Calculations on rhombohedral Mn₂FeTaO₆ in #146 with r2SCAN meta-GGA yield a calculated least direct gap of 0.76 eV. Calculations on MgCdZn2O4 in Amm2 (+0.8% uniaxial strain along [010]) with DFT-LDA yield a calculated smallest direct gap of 0.648 eV. With r2SCAN meta-GGA, we obtain for CuZn2Mn3O8 in C2/m a largest atomic moment of 3.20 μB, a magnetisation of 0.32 T and a lead of parallel spins over the best other order of -8.8 meV per magnetic atom. Calculations on orthorhombic MgZn₂S₃ in #44 with r2SCAN meta-GGA yield an energy of formation of -1.19 eV/atom. Calculations on trigonal tungsten sulfide selenide in #164 (-1.2% uniaxial strain along [1-100]) with vdW-DF-C09 yield a calculated band gap of 0.88 eV. In experiments on WSeS (P3m1), the optical gap is 1.89 eV (film, 1 layer, 4 K, reflectance contrast and photoluminescence). With DFT (PBE), we obtain for hexagonal Li₅Pd in #194 a density of 2.28 g/cm³, an energy above competing phases of 56 meV/atom, a cohesive energy of 2.11 eV/atom and a states at Fermi level of 0.33 per eV per atom. Calculations on V2MoN3 in P63/mmc with DFT (PBE) yield a shear modulus of 261.3 GPa and a Young's modulus of 624 GPa. With HSE (33% exact exchange) defect energies in mass action, we obtain for GaAs doped to 10^19.4 cm⁻³ with beryllium, grown at 750 °C in 10^−1 bar of hydrogen with the anion chemical potential a fraction 0.5 of the way from the anion-poor to the anion-rich limit, and subsequently annealed at 400 °C (remark: in holes, at the solubility limit) a log10 of the doping limit per cm³ of 19.86.